Computed values

Within PBE, CuCaP2O7 (P2_1/c) is found to have a unit-cell parameter a of 5.311 angstrom, a cell parameter along the b axis of 8.147 angstrom, a c-axis length of 13.444 angstrom and an angle between the a and c axes of 111.22 °.

La2Zn3Al5 (Ibam) was studied in r2SCAN, where its occupation n_3p per Al atom equals 2.5 and its barycentre of the filled part of the Al 3p band referenced to the Fermi energy equals -3.00 eV.

SnBeCu2Te4 (I-4) was studied in perturbation theory (r2SCAN), where its ε_inf specified in the AMSET settings equals 13.2.

single-layer HfSe2/Pd(110) was studied in r2SCAN+rVV10, where its energy per unit area to separate the interface into unrelaxed slabs equals 1.397 J m⁻², its interlayer spacing at the contact equals 2.089 angstrom, its WF of the contact equals 4.849 eV and its vacuum level with the sheet relative to that without it equals 0.207 eV.

the Fm-3m NaBr(110)/F-43m TiNiSn(110) heterojunction, coincidence cell 2 was studied in r2SCAN+rVV10 with HSE06 band edges, where its valence band lineup (NaBr measured from TiNiSn) equals -3.94 eV and its conduction band lineup (NaBr measured from TiNiSn) equals 0.803 eV.

Within PBEsol, MoCr2Nb2Ta (Cmmm) (+2.4% equibiaxial strain in (010), other strain components zero) (remark: without LO-TO splitting) is found to have an ω_max(Γ) of 234 1/cm.

Within PBEsol, GeSi5C2 (Amm2) (at 3 GPa) is found to have a lowest optical phonon frequency at Γ (imaginary shown as negative) of 68.48 1/cm.

VNpCsCl6 (P312) was studied in r2SCAN+U, where its distance to the convex hull equals 68 meV per atom and its crystal density equals 3.32 g/cm3.

Na3TlP2O8 (C2/m) was studied in r2SCAN + spin-orbit coupling, where its r2SCAN-calculated gap including spin-orbit effects equals 2.51 eV.

Within r2SCAN, Ni3Sn-type InSc3(10-11) surface (terminated by 2 Sc, with ScIn beneath) is found to have a specific surface energy of 1.39 J m⁻².

Within HSE06, the oxygen vacancy (V_O) in Nb2MgBa3O9 (P-3m1) (crystallographic site 6i, (x, y, z) = (0.17, 0.83, 0.67)) (remark: further charges may be stable) is found to have a (+2/+1) charge transition level above the VBM of 3.55 eV, a (+2/+1) charge transition level below the CBM of 0.73 eV, a (+1/0) charge transition level above the VBM of 3.96 eV and a (+1/0) charge transition level below the CBM of 0.32 eV.

open-framework Si (Si24) (Cmcm) (+0.5% biaxial strain in the (010) plane) was studied in LDA, where its lowest optical phonon frequency at Γ (imaginary shown as negative) equals 55.75 1/cm.

N-type carriers in dolomite CaMgC2O6 was studied in r2SCAN + spin-orbit coupling, where its 300 K Seebeck coefficient when doped to 1e+18 carriers per cubic centimeter equals -605 μV K⁻¹, its 300 K Seebeck coefficient when doped to 1e+19 carriers per cubic centimeter equals -407 μV K⁻¹, its 300 K Seebeck coefficient when doped to 1e+20 carriers per cubic centimeter equals -215 μV K⁻¹ and its 300 K Seebeck coefficient when doped to 1e+21 carriers per cubic centimeter equals -76 μV K⁻¹.

Within r2SCAN shifted to the HSE06 gap, matlockite-type SmOCl is found to have a long-wavelength refractive index of 1.99, a high-frequency relative permittivity of 3.95, a refractive index at 589 nm of 2.02, an optical birefringence (λ → ∞) of 0.039, an optical birefringence at 589 nm of 0.041 and a constringence of 44.

Within r2SCAN+rVV10 with HSE06 band edges, the P4/mmm MnIr(110)/F-43m ZnSe(110) interface (remark: this method failed a lab check: a barrier's change between two metals on one substrate) is found to have an electron barrier height of 0.54 eV and a hole barrier height of 1.81 eV.

Ga2Au2CaBa (P-3m1) was studied in r2SCAN, where its 5d-projected local density of states at the Fermi level per eV per barium atom equals 0.66, its 3d-projected local density of states at the Fermi level per eV per calcium atom equals 0.47, its 5d-projected local density of states at the Fermi level per eV per gold atom equals 0.12, its 4s-projected local density of states at the Fermi level per eV per gallium atom equals 0.032 and its 4p-projected local density of states at the Fermi level per eV per gallium atom equals 1.26.

CoAg5F8 (I-4) was studied in HSE06, where its computed minimum direct band gap equals 1.44 eV.

Within r2SCAN+rVV10, AgLaBaS3 (Pnma) (at 300 kelvin) is found to have a median group velocity of heat-carrying phonons along the direction of lowest thermal conductivity of 1.3 km/s and a τ_median of heat carriers along the axis of smallest κ of 8.4 ps.

Within r2SCAN, NiLa (Cmcm) is found to have a C44 of 23.5 GPa, a C55 of 11.5 GPa and a C66 of 12.8 GPa.

Within LDA, Ge (I4/mmm) is found to have a highest phonon frequency at q = 0 for the cell used in the calculation of 299.2 1/cm.

Within r2SCAN, Au4Cr (I4/m) is found to have a DOS near E_F (about ±0.4 eV) of 0.439 states/eV per atom, a spin polarization P close to the Fermi level of 36.17 % and a max. atomic spin moment m_s of 3.884 Bohr magnetons. In the lab, it shows an ordered moment of 3.2 μB (Au4X structure, for Cr, literature magnetic measurement).

MoVSiGe3 (Cm) was studied in PBEsol, where its formation enthalpy equals -0.30 eV atom⁻¹.

Hole transport in TiHgO3 (R-3c) was studied in HSE06 + spin-orbit coupling, where its (S²σ/τ)_max at room temperature subject to abs(S) ≥ 100 μV/K equals 10 ×10¹⁰ W/(m K² s).

HgAg2SiSeS3 (Cm) was studied in HSE06, where its V/N equals 23.4 Å^3/atom.

Ti6Mo5Ni (Cmmm) was studied in r2SCAN, where its bandwidth of hyperbolic dispersion equals 0.00 eV and its absorptive part ε_2 of the interband dielectric function averaged from 800 to 2500 nm equals 62.

The oxygen vacancy (V_O) in Mg2GeO4 (Fd-3m) (under the most favorable growth conditions for the defect) was studied in r2SCAN with HSE06 band edges (remark: further charges may be stable), where its formation energy (E_F = E_g/2) equals 1.85 eV.

Within r2SCAN+U+rVV10, Mn2LiRbBr6 (C2/c) is found to have a V_zz(Rb) of -2.85 ×10²¹ V/m², an electric field gradient asymmetry η at the rubidium nucleus of 0.69, a magnitude of the Rb quadrupole coupling constant of 9.19 MHz, a highest Rb NQR frequency of 4.94 MHz, a V_zz(Li) of -0.043 ×10²¹ V/m² and an electric field gradient asymmetry η at the lithium nucleus of 0.80.

Ni3CuCo6Ru6 (Fmm2) was studied in r2SCAN, where its magnetic moment per atom equals 0.99 μB/atom.

Sn4MnMg (I4/mcm) was studied in r2SCAN + spin-orbit coupling, where its anisotropy constant K equals 0.98 MJ/m³ and its anisotropy energy E_ani equals 0.85 meV per magnetic atom.

Within r2SCAN, La8Ge5P (I-4) is found to have a nearest-neighbour La–P distance of 3.02 angstrom and a nearest-neighbour La–Ge distance of 3.06 angstrom.

Within r2SCAN+rVV10, BiLa2O2 (I4/mmm) is found to have a formation enthalpy of -2.96 eV atom⁻¹.

A neutral nickel self-interstitial (Ni_i) in NiAgTe2 (R-3m) (28-atom supercell) was studied in HSE06, where its DOS near E_F (about ±0.4 eV) equals 0.452 states/eV per atom.